First-principles data

triclinic CsNa₃PbO₄ [P1̄] by r2SCAN meta-GGA => electron effective mass mn* (density of states) 0.49 m0, NC (300 K) 8.7e+18 per cm³, energy difference between the first and second conduction bands 0.77 eV, effective mass of holes 20 m0, effective hole mass for density of states calculations 14 m0, NV (300 K) 1.3e+21 per cm³
InFeB2O6 [R-3], +2% uniaxial strain along [11-20], other dimensions held by HSE06 hybrid DFT (remark: not the ground state) => magnetization M 0.50 Bohr magnetons per atom
NaLaMgWO6 [C2/m], electrons by HSE06 + SOC => thermopower at 900 K for a doping level of 1e+18 cm⁻³ -719 uV/K, thermopower at 900 K for a doping level of 1e+19 cm⁻³ -521 uV/K, thermopower at 900 K for a doping level of 1e+20 cm⁻³ -324 uV/K, thermopower at 900 K for a doping level of 1e+21 cm⁻³ -142 uV/K
AlB2-type CrB2 [P6/mmm] by r2SCAN meta-GGA => site magnetic moment (max.) 1.91 Bohr magnetons, μ_0M_s 0.00 T, unsigned degree of spin polarisation at EF 0.00 %, ferromagnetic stabilization energy relative to the lowest competing magnetic order -28 meV per magnetic atom; vs expt.: ordered moment = 0.5 μB (hexagonal C32 (AlB2-type), single crystal, for Cr, neutron scattering)
orthorhombic K₂Cu₂Cl₅ [Ima2] by r²SCAN+U+rVV10 => μ_0M_s 0.035 T, spin polarization P at the Fermi energy -80 %
chalcopyrite LiGaTe₂ [I4̄2d] by Boltzmann equation in r²SCAN => proportion of κL due to wave-like phonon tunnelling at 300 K (Boltzmann equation, r2SCAN) 1.29 %, r2SCAN Boltzmann-transport lattice thermal conductivity anisotropy (highest/lowest direction) at 300 K 1.42, lowest directional κL at 300 K (r2SCAN, phonon BTE) 5.76 W m-1 K-1, average relative linewidth ⟨Γ/ω⟩ at 300 K from the r2SCAN phonon Boltzmann equation 1.06 %, orientation-averaged phonon thermal conductivity at 300 K from r²SCAN Boltzmann transport calculations 6.57 W m-1 K-1, isotropically averaged lattice contribution to the thermal conductivity for a crystallite size of 20 nm at 300 K (DFT, r2SCAN) 1.5 W m-1 K-1
(001)-oriented orthorhombic Hf₆CuZn₅ surface [Immm], 20.7 Å thin film by DFT (PBEsol) => average DOS within approximately ±0.2 eV of the Fermi level 0.765 states/eV per atom
NbCdI4 [C2/m] by r²SCAN+rVV10 => E_f -0.69 eV per atom
tetragonal Mo2B [I4/mcm], (211) surface by r2SCAN meta-GGA => work function φ 4.69 eV
Pb(111) on HfO2(101) (tetragonal zirconia structure) by r²SCAN+rVV10 with HSE06 band edges => φBn 1.91 eV
ZnF₂ (110) covered by Rb₂P₃ (111) by r²SCAN+rVV10 => interfacial work of separation 0.54 J m⁻², minimum atom–atom distance between film and substrate 2.28 Å, interface dipole -2.04 eV
Nb3Ru3Pd2 [Pmmm] by r2SCAN meta-GGA => C11 373 GPa, C12 192 GPa, C13 177 GPa, C22 334 GPa, C23 195 GPa, C33 317 GPa
trigonal WMo₃Se₄S₄ [P3m1] by HSE06 hybrid DFT => calculated smallest direct gap 1.07 eV, calculated Eg (with SOC) 0.90 eV, calculated spin-orbit-corrected direct band-gap energy 0.97 eV
tetragonal Hf₂Pt₉Sb [P4/mmm] by r2SCAN meta-GGA => η of the EFG at Hf 0.00, Vzz(Sb) 6.80 ×10²¹ V/m², η of the EFG at Sb 0.00
rhombohedral TlScIn₂F₆ [R3̄] by r2SCAN meta-GGA => Vzz(Tl) -4.93 ×10²¹ V/m², η of the EFG at Tl 0.00, Vzz(Sc) -3.17 ×10²¹ V/m², η of the EFG at Sc 0.00, magnitude of CQ(Sc) 16.9 MHz, highest nuclear quadrupole resonance frequency of scandium 3.62 MHz
Rb2NaLiTe2 [Ibam] by r²SCAN+rVV10 => average QTAIM charge of Rb 0.76 e, average QTAIM charge of Na 0.81 e, average QTAIM charge of Li 0.88 e, average QTAIM charge of Te -1.60 e
rhombohedral Tm₆TaO₁₂ [R3̄] by r2SCAN meta-GGA (remark: 4f moments left out) => site magnetic moment (max.) 0.16 Bohr magnetons, μ_0M_s 0.05 T, unsigned degree of spin polarisation at EF 100 %, ferromagnetic stabilization energy relative to the lowest competing magnetic order 15 meV per magnetic atom
rhombohedral KGdO₂ [R3̄m] by r2SCAN meta-GGA => occupation n_3p per K atom 6.0, centroid of the occupied K 3p PDOS (E_VBM = 0) -12.41 eV, occupation n_5d per Gd atom 1.2, centroid of the occupied Gd 5d PDOS (E_VBM = 0) -1.75 eV, occupation n_4f per Gd atom 7.1, centroid of the occupied Gd 4f PDOS (E_VBM = 0) -1.99 eV
Ge4Te3Se [R3m], (10-14) surface, ending in half a plane of Te over 2 Ge and, on the other side, ending in half a plane of Te over Se by r²SCAN+rVV10 => avg. surface energy γs 0.38 J m⁻², average isotropic surface stress (positive = tensile) 0.3 N/m
Sr3Cr(BO3)3 [R-3], at 600 K by r²SCAN+U => 100 × F_cubic/F_harmonic at classical thermal displacements 19, 4ph percentage of the scattering rate of heat-carrying modes 8, off-diagonal contribution to lattice thermal conductivity in percent 28
rhombohedral MoMnFe [R3̄m] by r2SCAN meta-GGA => magnetization M 0.23 Bohr magnetons per atom
monoclinic NiP₂Se₆ [C2] by r²SCAN + SOC (remark: The undoped crystal's own electrons and holes change the coefficient by 10 μV/K or more up to 10¹⁸ per cm³ at 300 K, up to 10²⁰ at 600 K and up to 10²¹ at 900 K, and the second set's often at heavier doping and lower temperature too. Those values, of which some even have their sign reversed, hang on the gap, and on giving electrons and holes the same relaxation time. r2SCAN usually makes a gap too narrow. HSE06 gives these bands a gap of 0.56 eV) => undoped Seebeck coefficient along the third-best conducting direction at 300 K -405 uV/K, undoped Seebeck coefficient along the third-best conducting direction at 600 K -272 uV/K, undoped Seebeck coefficient along the third-best conducting direction at 900 K -199 uV/K
(101)-oriented tetragonal Pd₅SnSi surface [P4/mmm], outermost layer half a layer of Pd, subsurface Pd and Pd by r2SCAN meta-GGA => work function φ 4.48 eV
monoclinic KPb₂IO₆ [P2₁/c] by r2SCAN meta-GGA => electron effective mass 1.40 m0